Simulation summary

| formula | symmetry | system | functional | remark | result | lab value |
|---|---|---|---|---|---|---|
| HfMoZrWO₈ | P2, #3 | - | DFT (PBEsol) | - | volume per atom 13.3 A^3/atom | - |
| OsTcO₄ | P2₁, #4 | - | r2SCAN meta-GGA | - | site magnetic moment (max.) 0.91 μ_B; saturation magnetization 0.00 T | - |
| Rb | Im-3m | -0.8% biaxial strain in the (001) plane | SevenNet-0 (machine-learned potential) | doubtful: the cell may not be fully relaxed | volume per atom 104.2 A^3/atom | unstrained Rb (Im-3m): volume 88.23 Å³/atom (77 K, diffraction) |
| SrGeO₂(OH)₂ | Fdd2, #43 | - | r2SCAN+rVV10 | - | ΔEf -2.02 eV/atom | - |
| KNaThF₆ | P-3, #147 | - | HSE06 hybrid DFT | - | calculated minimum direct energy gap 9.44 eV | - |
| AuGe | P63/mmc | - | r2SCAN meta-GGA | - | ΔEf 0.12 eV/atom | - |
| orthorhombic Ti₃Sn | - | - | r2SCAN meta-GGA | - | r.m.s. velocity on the Fermi surface 1.83 10⁵ m/s | - |
| Mn₂Rh₄AlGe | P4/nmm, #129 | - | r2SCAN meta-GGA | - | volume per atom 13.6 A^3/atom | - |
| CsSnI₂Br perovskite | P4/mmm, #123 | +2% [100] uniaxial strain, lateral dimensions fixed | DFT (PBEsol) | - | uniaxial normal stress (compression negative) 0.830 GPa | - |
| (100) LiSc surface | P4/nmm, #129 | t_film = 6.4 Å | r2SCAN meta-GGA | doubtful: it includes the strain energy of another functional's geometry | surface energy per unit area 0.85 J/m2 | - |
| Mn5Fe2S8 | P-4 | - | r2SCAN+rVV10 | - | total magnetic moment per atom 0.33 Bohr magnetons per atom | - |
| FrFeF₃ | C2/m, #12 | - | r2SCAN+U | - | volume per atom 17.8 A^3/atom | - |